Calculated properties

Q: What does DFT (r2SCAN) give for the SnAuCa₄N₂ (110) surface in Amm2, #38 (slab thickness = 5.7 Å)?
A: The surface electron affinity is 2.38 eV.

Q: What does r2SCAN+rVV10 give for P63/mmc La(0001) on P63mc GaN(0001)B, fit 2 (remark: this method failed a lab check: work of separation)?
A: The work of separation is 3.53 J/m².

Task: estimate the DFT (r2SCAN) result for Pt₂Ca₃P₃ in Cmcm, #63.
Answer: colour CIELAB (L*) 67, colour CIELAB (a*) -2, colour CIELAB (b*) -2 and colour CIELAB (C*) 2

Q: What does DFT (r2SCAN) give for AlPtNiMg in F4̄3m, #216 (remark: metallic, and in good metals electrons carry most of the heat)?
A: The bulk over shear modulus is 4.11, the longitudinal sound speed is 4.69 km/s, the transverse sound speed is 2.01 km/s, the mean sound speed is 2.27 km/s, the Debye temperature is 283 K and the minimum lattice thermal conductivity is 0.85 W/(m K).

Task: estimate the PET-MAD-S 1.6 (machine-learned potential) result for VRu2Zn in P4/mmm (-1.5% uniaxial strain along [110], other dimensions held).
Answer: energy relative to the unstrained cell 3.431 meV/atom and uniaxial stress, positive in tension -5.466 GPa

Q: What does DFT (r2SCAN) give for In₄Ba in C2/m, #12?
A: The reflectance (450 nm) is 65 %, the reflectance (550 nm) is 62 %, the reflectance (633 nm) is 60 % and the reflectance (650 nm) is 61 %.

Q: What does HISS give for PdLa₄PSe₂ in P2/m, #10?
A: The bulk modulus is 71 GPa.

Q: What does rSCAN give for Al₂Mn in P4/mmm, #123?
A: The density of states within about 0.2 eV of the Fermi level is 0.424 states/eV per atom, the mean Fermi velocity is 5.184 10⁵ m/s, the spin polarisation near the Fermi level is -24.38 % and the largest spin moment on one atom is 2.178 μB.

Q: What does MACE-MPA-0+D3(BJ) (machine-learned potential) give for α-CdUO₄ (biaxially strained by +3% in the (0001) plane)?
A: The volume is 13.1 Å³ per atom.
When unstrained CdUO4 (Cmmm) is measured, the volume is 14.09 Å³/atom (diffraction).

Q: What does DFT-PBEsol give for Al₂AgS₄ in P4̄2m, #111 (biaxially strained by +1% in the (001) plane)?
A: The density of states within about 0.2 eV of the Fermi level is 0.593 states/eV per atom, the energy relative to the unstrained cell is 1.218 meV/atom and the mean in-plane stress, positive in tension is 0.815 GPa.

Q: What does DFT (r2SCAN) give for Ti₂RhSr₃O₉ in P3̄m1, #164?
A: The log moment slope with log volume is 0.17 and the hydrostatic bulk modulus is 188 GPa.

Q: What does DFT (r2SCAN) give for stannite InZn₂CuS₄?
A: The band gap at 300 K in r2SCAN is 1.02 eV.